Simulation summary

formula; symmetry; case; expt.; theory; remark; result
tetragonal scandium monogermanide (ScGe); No. 141; -; -; r2SCAN; -; "plasma frequency along the a axis 3.3 eV; plasma frequency ωp along c 2.1 eV"
LaPdAuSn2; P21/m; -; -; r2SCAN; -; "electric field gradient Vzz at La 3.36 ×10²¹ V/m²; lanthanum electric field gradient (EFG) asymmetry parameter 0.05; absolute value of eQV_zz/h at the lanthanum nucleus 16.8 MHz; maximum lanthanum nuclear quadrupole resonance (NQR) frequency 3.59 MHz; electric field gradient Vzz at Pd -0.66 ×10²¹ V/m²; palladium electric field gradient (EFG) asymmetry parameter 0.31"
orthorhombic Ba2 Bi1 Sb1 Zn1; No. 36; positive charge carriers (holes); -; r2SCAN + spin-orbit coupling; The undoped crystal's own electrons and holes change the coefficient by 10 μV/K or more up to 10¹⁸ per cm³ at 300 K, up to 10¹⁹ at 600 K and up to 10¹⁹ at 900 K, and the second set's often at heavier doping and lower temperature too. Those values, of which some even have their sign reversed, hang on the gap, and on giving electrons and holes the same relaxation time. r2SCAN usually makes a gap too narrow. HSE06 gives these bands a gap of 0.25 eV; highest power factor normalised by the relaxation time at room temperature with a Seebeck coefficient of magnitude no less than 100 microvolts per K 2.7 ×10¹⁰ W/(m K² s)
tetragonal Ca2 Ga3 Ge1 Pt4; No. 115; -; -; r2SCAN; metallic, and in good metals electrons carry most of the heat; "bulk modulus divided by modulus of rigidity 3.79; speed of longitudinal sound waves 4.00 km/s; transverse sound velocity 1.77 km/s; mean acoustic wave velocity 1.99 km/s; T_Debye 224 K; lower limit of lattice thermal conductivity 0.60 W/(m K)"
tetragonal Cu2 S1 Se1; No. 122; -; -; r2SCAN; -; "imaginary part of the dielectric constant due to interband transitions at 0.5 eV 28; imaginary part of the dielectric constant due to interband transitions at 0.75 eV 18; imaginary part of the dielectric constant due to interband transitions at 1 eV 5.8; imaginary part of the dielectric constant due to interband transitions at 1.25 eV 3.0; imaginary part of the dielectric constant due to interband transitions at 1.5 eV 1.7; imaginary part of the dielectric constant due to interband transitions at 2 eV 0.86"
cubic La1 P12 Ru4; No. 204; -; bulk modulus = 172 GPa (powder, high-pressure synchrotron XRD); RPBE; -; bulk modulus K 155 GPa
orthorhombic Au5 Sr2 Zn5; No. 47; -; -; r2SCAN; -; ΔHf -0.5 eV/atom
monoclinic C10H17N3O4; No. 4; -; -; r2SCAN+rVV10; -; "energy above the ground-state hull 117 meV per atom; atomization energy per atom 4.59 eV/atom; mass per unit volume 1.48 g cm⁻³"
rhombohedral Ge2 Si3 Sn5; No. 160; -; -; r2SCAN; -; lowest optical phonon frequency at Γ (imaginary shown as negative) 31.02 cm-1
orthorhombic Ca1 Ge4 O12 Y2; No. 67; 600 K; -; r2SCAN; -; "κph ∥ a 2.0 W/(m K); κL,b 1.8 W/(m K); κph ∥ c 2.1 W/(m K)"
tetragonal Br4 Cs2 I2 Ir1; No. 139; -; -; r2SCAN; -; mean Ir spin moment together with the spin it induces in its surroundings 1 μ_B
half-Heusler TiPtGe; No. 216; -; -; evGW0@r2SCAN; -; calculated band gap Eg 1.4 eV
serpentine Ni3Ge2O5(OH)4; No. 157; -; -; HSE06; -; calculated smallest direct band-gap energy Eg,dir 3.15 eV
trigonal Ag1 As1 O6 Te1; No. 163; -; -; r2SCAN; -; bulk modulus K 92 GPa
c-boron nitride; -; -; formation enthalpy = -1.383 eV/atom (cubic (c-BN), 298 K, fluorine combustion calorimetry); rev-vdW-DF2; -; ΔHf -1.3 eV/atom
trigonal Ge1 O8 Si3; No. 154; -; -; r2SCAN; -; "mass per unit volume 3.07 g cm⁻³; energy above the lowest-energy combination of other phases 22 meV per atom; atomization energy per atom 6.08 eV/atom"
CaCoSn; P4/nmm; -; -; r2SCAN+rVV10; -; "logarithmic volume derivative of the magnetic moment 0.66; hydrostatic bulk modulus 55.1 GPa"
trigonal C1 Er2 N2 O2; No. 164; -; -; HSE06; -; "high-frequency dielectric constant 3.66; refractive index (RI) 1.91; Δn 0.291; reflectivity below the band gap 0.098; optical polarizability 10.5 Å³ per formula unit"
K3W2Cl9; P63/m; -; volume = 25.86 Å³/atom (diffraction); r2SCAN+U+rVV10; -; atomic volume 25 Å^3/atom
Ni6SnSe2; I4mm; -; -; r2SCAN; -; Fermi-level density of states g(EF) in the presence of SOC 0.51 per eV per atom
triclinic C24H22N2O4; No. 2; at 1.5 GPa; -; r2SCAN+D3(BJ); doubtful: two programs disagree under rVV10; volume strain εV -10.36 %
β-zirconium nitride bromide; -; Zr_i defect, at the chemical potential limit most favorable to the defect; -; r2SCAN+rVV10 with HSE06 band edges; further charges may be stable; "formation energy at the VBM for charge state +4 -4.00 eV; formation energy at the VBM for charge state +3 -3.12 eV; formation energy at the VBM for charge state +2 -1.11 eV"
tetragonal C1 Lu4 S3; No. 139; cell parameters taken from Sc4CS3; -; r2SCAN; -; "mean nearest-neighbor separation 2.463 Å; Lu-site bond distance averaged over the first neighbor shell 2.519 Å"
monoclinic rubidium fluorosulfite (RbSO2F); No. 11; -; volume = 19.46 Å³/atom (diffraction); r2SCAN+rVV10; -; atomic volume 18 Å^3/atom